When GdAgS₂ (P4₁2₁2) is calculated with r2SCAN, the logarithmic volume derivative of the magnetic moment is 0.02 and the bulk modulus of elasticity is 46.4 GPa.
We ran r²SCAN with spin–orbit coupling on electrons in Co2PdNb4Se12 (C2/m) (remark: The undoped crystal's own electrons and holes change the coefficient by 10 μV/K or more up to 10²⁰ per cm³ at 300 K, up to 10²⁰ at 600 K and up to 10²⁰ at 900 K, and the second set's often at heavier doping and lower temperature too. Those values hang on the overlap, and on giving electrons and holes the same relaxation time. r2SCAN can close a real gap) and found that its S at carrier concentration 1e+18 cm⁻³ and T = 300 K is -30 μV/K and its S at carrier concentration 1e+21 cm⁻³ and T = 300 K is -28 μV/K.
When the (110) surface of Ti2FePtSb2 (I-42d) (4.3 Å film) is calculated with r2SCAN, the surface ionization energy is 4.26 eV.
We ran r²SCAN+rVV10 on a Mg₄Ta₂O₉(0001) (P3̄c1)/Sb₂Te₃(0001) (R3̄m) junction and found that its interfacial work of separation is 0.397 J m-2, its shortest interatomic distance across the interface is 3.05 Å and its interface dipole (ID) is -0.0585 eV.
We ran PET-MAD-S 1.6+D3(BJ) (machine-learned potential) on titanium trisulfide (Cmcm) (+1.5% (010) biaxial strain) and found that its lowest optical phonon frequency at Γ (imaginary shown as negative) is 69.48 1/cm.
We ran r2SCAN on Hf2MoIr (P4/mmm) and found that its CIELAB lightness L* is 76, its redness (a*) is 4, its b* coordinate in CIELAB colour space is -2 and its CIELAB chroma C* is 4.
When KPbScCl₆ (P3̄1c) is calculated with r²SCAN+rVV10, the conduction-band effective mass is 40.00 m_e.
We ran PET-OMat-S (machine-learned potential) on CdZn4S2Te3 (Cm) and found that its formation energy from the elements is -0.56 eV atom⁻¹.
As measured, SrS (Fm-3m) has a zone-centre LO phonon of 282 cm⁻¹. We ran r²SCAN+rVV10 on rock-salt strontium sulfide and found that its highest lattice vibrational frequency is 293 1/cm, its highest long-wavelength LO phonon frequency ωLO is 293 1/cm, its first moment of the normalized phonon density of states is 163 1/cm, its first-moment Debye temperature is 313 K, its largest phonon DOS gap is 9 1/cm and its ZPVE is 30.4 meV/atom.
When RbLiReCl₆ (P3̄1c) is calculated with r²SCAN+rVV10, the basal-plane hole effective mass is 5.3 m_e and the effective hole mass along the crystallographic c axis is 13 m_e.
When CaMg4 (Immm) is calculated with r2SCAN, the λ_dip (reflectance) is 710 nm and the minimum reflectance of the dip is 77 %.
We ran r2SCAN on CsTlPb₂Cl₆ (R3) and found that its lowest optical phonon frequency at Γ (imaginary shown as negative) is 31.25 1/cm.
When FeCo₅ (P3̄m1) is calculated with r2SCAN, the electric field gradient Vzz at Fe is 0.73 ×10²¹ V/m² and the Fe-site field-gradient asymmetry parameter is 0.00.
We ran HSE06 on a neutral H interstitial defect in SrCa₂PbTe₄ (P2/m) (32 atoms per supercell) (remark: doubtful) and found that its computed largest spacing between adjacent energy levels near the Fermi level is 0.967 eV.
We ran r2SCAN on SrCa₃Cu₄ (P3m1) (under uniaxial strain of -2% in the [11̄00] direction) and found that its volume per atom is 27.4 Å^3/atom.
When Ce6Mg23P (Fm-3m) is calculated with r2SCAN, the formation energy from the elements is -0.20 eV atom⁻¹.
We ran r2SCAN on Ti₆PdSb₂ (P6̄2m) and found that its ratio of absorption cross-section to particle volume for a small sphere suspended in water at wavelengths of 400 to 700 nm is 14 μm²/μm³ and its ratio of absorption cross-section to particle volume for a small sphere suspended in water at wavelengths of 700 to 1350 nm is 4.3 μm²/μm³.
We ran r²SCAN with HSE06 band edges on a NbCr₂/Ge(111) stack (remark: this method failed its lab check) and found that its n-type barrier height is 0.37 eV and its p-type barrier height is 0.28 eV.
When CaRu4Si2 (Cmmm) is calculated with r2SCAN, the n(Ru 4d) per atom summed over filled states is 7.3, the centroid of the occupied Ru 4d PDOS (EF = 0) is -3.24 eV, the n(Si 3p) per atom summed over filled states is 3.0 and the centroid of the occupied Si 3p PDOS (EF = 0) is -3.60 eV.
When MnNi₁₂Sb₃ (P4/mmm) is calculated with PBEsol, the theoretical density is 9.70 g cm⁻³, the energy relative to the most stable decomposition products is 10 meV/atom and the density of states at the Fermi level is 0.63 per eV per atom.
We ran r2SCAN on Ba₃O₂(PO₄) (Cm) and found that its single-crystal elastic constant C46 is 1.0 GPa.
When Sr₃Ga₃Ge₂SbO₁₄ (P321) (300 K) is calculated with r2SCAN, the lattice thermal conductivity is 1.8 W m⁻¹ K⁻¹, the lattice thermal conductivity κl in the absence of isotopic disorder is 1.8 W m⁻¹ K⁻¹, the lattice thermal conductivity κL for 100 nm grains is 1.6 W m⁻¹ K⁻¹, the lattice component of thermal diffusivity is 0.79 mm²/s, the isochoric volumetric heat capacity is 2.31 MJ/(m³ K) and the heat-capacity-weighted anharmonic linewidth-to-frequency ratio in percent is 2.8.
We ran mBEEF on MgZnSe₂ (P4̄m2) (+1.5% (001) biaxial strain) and found that its strain energy is 2.924 meV/atom and its average in-plane stress (tensile positive) is 0.996 GPa.
We ran r²SCAN+rVV10 on the (301̄) surface plane of Cd₂Si₂SbAs₃ (C2) and found that its surface ionization energy is 5.07 eV.
When electrons in Sr2CaWO6 (Fm-3m) is calculated with HSE06 with spin–orbit coupling, the S at carrier concentration 1e+18 cm⁻³ and T = 600 K is -738 μV/K, the S at carrier concentration 1e+19 cm⁻³ and T = 600 K is -540 μV/K, the S at carrier concentration 1e+20 cm⁻³ and T = 600 K is -342 μV/K and the S at carrier concentration 1e+21 cm⁻³ and T = 600 K is -153 μV/K.
When K₂PbHgI₄ (C2/m) is calculated with r²SCAN+rVV10, the average K Bader charge is 0.83 e, the average Pb Bader charge is 1.03 e, the average Hg Bader charge is -0.07 e and the average I Bader charge is -0.65 e.
We ran r²SCAN+rVV10 on a P atom occupying an O lattice site (site 1 of 2) in CdBi₂PbO₆ (R3) (1 of 24 replaced) and found that its cell spin magnetic moment is 1 μ_B and its maximum spin magnetic moment on a single atom is 0.309 μ_B.
We ran r2SCAN on V₂Ru₃Rh₃ (Pmmm) and found that its magnetic moment per atom is 0.04 μB per atom.
When ScMg₅Pt₆ (Cmmm) is calculated with r2SCAN, the single-crystal elastic constant C11 is 216 GPa, the single-crystal elastic constant C12 is 94.3 GPa, the single-crystal elastic constant C13 is 113 GPa, the single-crystal elastic constant C22 is 216 GPa, the single-crystal elastic constant C23 is 113 GPa and the single-crystal elastic constant C33 is 181 GPa.
We ran r2SCAN on nickel niobate (C2/m) (remark: doubtful) and found that its conduction-band effective mass is 4.66 m_e.
Experiment gives CdSbS2Cl (Pnma) a volume of 23.80 Å³/atom (293 K, diffraction). When CdSbS2Cl (Pnma) is calculated with r2SCAN, the volume per atom is 23.9 Å^3/atom.
When LiMn₂TiO₆ (P1) is calculated with r²SCAN+U, the formation energy from the elements is -2.39 eV atom⁻¹.